Formula, Space group, System, Theory, Remark, ΔH_f [eV/atom], measured
CoCu, Pmma, -, r2SCAN, -, 0.14, -
NbYO₃, P1̄, -, r2SCAN, -, -3.22, -
Ca₄AsS₂Br, I4/mmm, -, r²SCAN+rVV10, -, -2.11, -
TiIrCoRu, F-43m, -, LDA, doubtful, -0.02, -
Mn₂YS₄, P1̄, -, r2SCAN, -, -1.43, -
BaK₂O₂, R3̄m, -, r²SCAN+D4, -, -1.76, -
(C₄H₄N₂)(C₄H₄O₄), P1̄, -, r²SCAN+rVV10, -, -0.37, -
Mg₂CaSbAs, P3m1, -, r²SCAN+rVV10, -, -0.98, -
Zn₅RuY₆, Cmmm, -, r2SCAN, -, -0.41, -
ZrSb2, Pnnm, -, r2SCAN, -, -0.64, -
RhMnP, Pnma, -, r2SCAN, -, -0.75, -
GaRh₂, Pnma, -, r2SCAN, -, -0.49, -
La4PtAsTe2, P2/m, -, r²SCAN+rVV10, -, -1.67, -
AlGa₃Hf₃, Cmcm, -, r2SCAN, -, -0.56, -
Sr2Ni9B6, R-3c, -, r2SCAN, -, -0.35, -
VRuP, P21/m, -, r2SCAN, -, -0.76, -
yavapaiite (potassium iron(III) sulfate), -, -, r²SCAN+U, -, -1.79, "formation enthalpy = -2042 kJ/mol (powder, 298 K, high-temperature oxide melt drop solution calorimetry)"
In₀.₆₃₃Ru₀.₃₆₇Sb, F4̄3m, random alloy, r²SCAN+rVV10, "The cell didn't keep the structure that is given, since its atoms moved up to 1.9 Å from their sites and it was strained by 8%, so its values are those of a distorted form", 0.03, -
PaIn₃Pb₂Te₆, C2/m, -, r²SCAN+rVV10, -, -0.54, -
WHf₂O₇, P2₁/c, spin polarization neglected, r²SCAN+rVV10, -, -3.21, -
Co₄NbSc, F4̄3m, -, MACE-MPA-0 (machine-learned potential), -, -0.22, -
Zr₂NbCr₃N₆, P3m1, -, PBEsol, -, -1.09, -
NpPO₄F, Pnma, -, r²SCAN+U, -, -3.20, -
WC₂, R3̄m, -, PBEsol, -, 0.96, -
Ca₆Te₂Se₃, C2/m, -, PBEsol, -, -1.66, -
Bi₃TeS₆, P2₁/m, -, LDA, -, -0.28, -
Ti₂YGe₂, I4/mmm, -, r2SCAN, -, -0.78, -
CsFe2Se3, Cmcm, -, r²SCAN+rVV10, -, -0.82, -
Au₄AgNi, P4/mmm, -, r2SCAN, -, 0.01, -
PdCa₂C₆, P6̄m2, -, r2SCAN, -, -0.16, -
SnKAs, P3m1, -, RPA@r²SCAN, -, -0.46, -
NaICl₂, R3̄m, -, r²SCAN+rVV10, -, -1.16, -